Calculated properties

| compound | space group | system | experimental value | method | remark | result |
|---|---|---|---|---|---|---|
| CuHf$_{15}$C$_6$N$_{10}$ | Im$\bar{3}$m | without spin polarization | - | r2SCAN | - | volume 11.9 Å³/atom |
| La$_2$OSeF$_2$ | R$\bar{3}$m | absolute temperature 600 K | - | r2SCAN | - | frequency below which heat is carried in 100 nm grains (50%) 70 cm-1; frequency below which heat is carried in 100 nm grains (90%) 153 cm-1 |
| ScMo$_2$Fe$_9$ | R$\bar{3}$m | neutral Fe monovacancy (7-fold site), supercell of 36 atoms | - | r2SCAN | doubtful | density of states within about 0.4 eV of the Fermi level 0.805 states/eV per atom; spin polarisation near the Fermi level -3.40 %; largest spin moment on one atom 2.460 μB |
| beta-gallium sesquioxide | C2/m | Be substitutional on Ga adjacent to a Mg substitutional on Ga | - | HSE06 | the host may rearrange around Be_Ga–Mg_Ga(+1); shallow levels aren't counted | highest stable charge 1 e |
| Fe$_4$Ga$_3$Si | Im$\bar{3}$m | - | - | PBEsol+DMFT | - | calculated band gap 0.00 eV |
| ThTlInF$_6$ | P$\bar{6}$ | - | - | DD-PBE0 | - | calculated smallest direct gap 4.342 eV |
| RhZnAl$_2$ | I$\bar{4}$m2 | - | - | r2SCAN | - | electrons per atom (filled shells, Rh 4d) 8.6; band centre from the Fermi level (filled shells, Rh 4d) -3.31 eV; electrons per atom (filled shells, Zn 3d) 9.9; band centre from the Fermi level (filled shells, Zn 3d) -8.32 eV; electrons per atom (filled shells, Al 3p) 2.5; band centre from the Fermi level (filled shells, Al 3p) -4.73 eV |
| Ta$_2$MnFe$_3$ | P6$_3$/mmc | - | - | r2SCAN | - | mean Bader basin volume (Ta) 15.3 Å³; mean Bader basin volume (Mn) 12.2 Å³; mean Bader basin volume (Fe) 12.7 Å³ |
| PtO$_2$(NO$_2$)(NO$_3$) | P2$_1$/c | - | - | r²SCAN+rVV10 | - | density 4.60 g/cm³; energy above competing phases 22 meV/atom; cohesive energy 3.89 eV/atom |
| La$_2$TaNbO$_8$ | C2 | neutral interstitial Ta, supercell of 24 atoms | - | HSE06 | - | largest shift of a host atom 0.345 Å |
| LiTlCl$_4$ | P$\bar{4}$2c | - | - | r²SCAN+rVV10 | - | electron density of states mass 0.69 m_e; effective density of conduction states at 300 K 1.4e+19 per cm³; distance to the next conduction band 0.24 eV; hole mass 3.0 m_e; hole density of states mass 6.4 m_e; effective density of valence states at 300 K 4.1e+20 per cm³ |
| SrMnInBr$_5$ | C2/c | - | - | r²SCAN+U+rVV10 | - | quadrupole coupling size (Mn) 12.0 MHz; highest NQR line (Mn) 3.37 MHz; field gradient Vzz (In) 6.83 ×10²¹ V/m²; field gradient's asymmetry (In) 0.41; quadrupole coupling size (In) 128 MHz; highest NQR line (In) 21.0 MHz |
| RhAuIn$_4$ | P4/mmm | - | - | r2SCAN | metallic, and in good metals electrons carry most of the heat | bulk over shear modulus 3.27; longitudinal sound speed 3.67 km/s; transverse sound speed 1.71 km/s; mean sound speed 1.93 km/s; Debye temperature 204 K; minimum lattice thermal conductivity 0.50 W/(m K) |
| RhAsS | Pca2$_1$ | - | - | r2SCAN | - | static dielectric constant 19.6 |
| Ba3Al2 | Cmmm | - | - | r2SCAN | - | shear modulus 10.4 GPa; Young's modulus 26.1 GPa; Poisson ratio 0.26; density 3.55 g/cm³; hydrostatic bulk modulus 17.7 GPa; universal anisotropy index 1.4 |
| Gd$_2$GeB$_2$O$_8$ | Pbcn | - | - | r2SCAN | - | mean spins with what they induce (Gd) 7 μB |
| r-boron nitride | - | - | BN (hexagonal (h-BN), P63/mmc): smallest direct gap 6.45 eV (film, doped, 300 K, photocurrent excitation spectroscopy) | HSE06 | - | calculated smallest direct gap 6.114 eV; hole mass (harmonic mean over directions) 0.881 m_e |
| Cu2ZnSiS4 | Pmn21 | - | - | r2SCAN | - | Frohlich binding (hole) 28 meV; Frohlich binding (electron) 14 meV |
| Zr$_4$C$_2$O | C2/m | - | - | r2SCAN | - | nearest neighbours (Zr–C) 2.27 Å; nearest neighbours (Zr–O) 2.33 Å |
| Ba$_6$Sr$_3$In | P2$_1$/m | - | - | r2SCAN | - | states at the Fermi level 0.71 per eV per atom |
| C6H8O4 | P1 | - | - | r²SCAN+rVV10 | - | electrons per atom (filled shells, C 2p) 2.5; band centre from the valence band top (filled shells, C 2p) -4.95 eV; electrons per atom (filled shells, H 1s) 0.6; band centre from the valence band top (filled shells, H 1s) -5.40 eV; electrons per atom (filled shells, O 2p) 4.6; band centre from the valence band top (filled shells, O 2p) -3.54 eV |
| Ag2VO2(PO4) | C2/m | - | - | r2SCAN | - | nearest neighbours (P–O) 1.53 Å; nearest neighbours (V–O) 1.62 Å; nearest neighbours (Ag–O) 2.24 Å |
| Li$_6$Br$_5$Cl | C2/m | - | - | r2SCAN | - | electron effective mass 0.39 m_e |
| Sr$_6$Y$_2$Al$_4$O$_{15}$ | C2 | - | - | r2SCAN | - | formation energy -3.35 eV/atom |
| HgCd4Se4Te | Imm2 | - | - | LDA | without LO-TO splitting | highest zone-center phonon 193 cm-1 |
| CaSmAl4 | F-43m | - | - | linear response in r²SCAN | - | electron-phonon coupling λ 0.41 |
| SrMg$_2$P$_2$O$_8$ | R$\bar{3}$ | - | - | LDA | - | electron effective mass 0.44 m_e |
| orthorhombic copper metagermanate | - | - | - | r2SCAN | not the ground state | largest spin moment on one atom 0.713 μB |
| Sr$_3$Zn$_2$Ge$_4$ | C2/m | - | - | r2SCAN | - | phonon energy below which half of the resistivity at 77 K lies 9.0 meV |
| Y2PtSi3 | Fmmm | - | - | r2SCAN | - | formation energy -1.09 eV/atom |
| Ag2TiGeO5 | Cmc21 | - | - | r2SCAN | - | energy above hull 78 meV/atom; cohesive energy 4.86 eV/atom; density 6.15 g/cm³ |
| TaTe$_3$ | Cmcm | - | - | r2SCAN | - | phonon energy below which half of the resistivity at 77 K lies 10 meV |